Computed values

Fe3Rh4Zn [Pmmm, #47] | r²SCAN | color coordinate L*: 81 | a* value: 1 | yellowness (b*): -2 | colour coordinate C* (CIELAB): 2
β-Ni3Sb [Fm-3m] | r²SCAN | average volume per atom: 12.6 Å3/atom; vs experiment: Ni3Sb (Pmmn): volume 13.02 Å³/atom (diffraction)
AgAu4Ga [Imma, #74] | r²SCAN | n(Ag 4d) per atom summed over filled states: 9.9 | Ag 4d-band center vs. E_F (occupied states): -4.54 eV | n(Au 5d) per atom summed over filled states: 9.7 | Au 5d-band center vs. E_F (occupied states): -4.60 eV | n(Ga 4s) per atom summed over filled states: 1.4 | Ga 4s-band center vs. E_F (occupied states): -6.61 eV
β-triniobium octabromide | optB88-vdW | computed direct gap E_g^dir: 0.06 eV; vs experiment: optical gap 0.37 eV (layer-dimerized low-temperature phase, single crystal, FTIR transmission spectroscopy)